DFT results

Compound; Symmetry; Method; R2SCAN gap with the coupling [eV]; measured
Cs3Mg2Cl7; I4/mmm; r2SCAN + SOC; 5.47; -
SrCa3S4; Cmmm; r2SCAN + SOC; 2.78; -
BiIrSe; P213; r2SCAN + SOC; 0.64; -
P; Amm2; r2SCAN + SOC; 1.05; P (black phosphorus (orthorhombic), Cmce): band gap 0.33 eV (4.4 K, scanning tunneling spectroscopy)